DFT results

| crystal | symmetry | system | theory | remark | result | expt. |
|---|---|---|---|---|---|---|
| V-Mn-Ga compound V₆MnGa | Pm-3, cubic | (100) facet | r2SCAN | - | E_surf 2.51 J/m2 | - |
| SiGeO₄ | I-4, tetragonal | - | r2SCAN | - | cell volume per atom 15.3 Å³/atom | - |
| Rb₂Hg₂SnTe₄ (rubidium mercury tin telluride) | C2/m, monoclinic | substitutional F on the Te site, lattice site 4i, frac. coords [0.49, 0, 0.25] | HSE06 | - | charge-state transition level (+/-) referenced to the VBM 0.30 eV; charge-state transition level (+/-) under the CBM 0.45 eV | - |
| Ba3Cr2O8 | R-3m | - | LDA | - | cell volume per atom 14.8 Å³/atom | volume = 15.68 Å³/atom (296 K, diffraction) |
| Sr-Ga-Bi compound Sr₅Ga₅Bi | P-6m2, hexagonal | - | r2SCAN | - | plasmonic FOM (−Re ε/Im ε) at 633 nm 0.08; solar absorptance α_s (opaque) 46 %; T_vis of a 10 nm film 25 %; width of the hyperbolic frequency range 0.00 eV; avg. Im ε_inter for λ from 800 to 2500 nm 25 | - |
| RbAuO (rubidium gold oxide) | I4/mmm, tetragonal | - | r2SCAN | - | Fröhlich polaron coupling constant for holes 8.01; mean LO phonon frequency ω_LO 20 meV | - |
| L12 ZrRh₃ | - | - | SCAN | - | B_0 239 GPa | - |
| TlLuTe₂ (thallium lutetium telluride) | R-3m, rhombohedral | 300 K | r2SCAN+rVV10 | - | lattice thermal conductivity 1.3 W/(m K); lattice thermal conductivity κ_pure of isotopically pure material 1.3 W/(m K); lattice thermal conductivity at a crystallite size of 100 nm 1.0 W/(m K); thermal diffusivity of the lattice 1.1 mm²/s; ρc_v 1.24 MJ/(m³ K); anharmonic phonon line width in % of frequency (heat-capacity-weighted average) 2.9 | - |
| Sc₃MgC₄ (scandium magnesium carbide) | Immm, orthorhombic | - | r2SCAN | - | ΔH_f -0.46 eV/atom | - |
| V3Al | P4/mmm | - | r2SCAN | - | maximum sphere-projected spin moment 1.75 μ_B; total energy of the lowest non-AM ordering minus that of the lowest AM ordering -139 meV per magnetic atom | - |
| InAl₄N₃As₂ | R3m, rhombohedral | constrained to the InGa₄N₃As₂ lattice | MACE-MPA-0 (machine-learned potential) | without LO-TO splitting | top zone-centre optical mode 701 cm^-1 | - |
| fcc Pd(110) grown on orthorhombic InS(100) | - | - | r2SCAN+rVV10 | - | minimum distance across the interface d_min 2.24 Å; interfacial dipole energy -0.82 eV | - |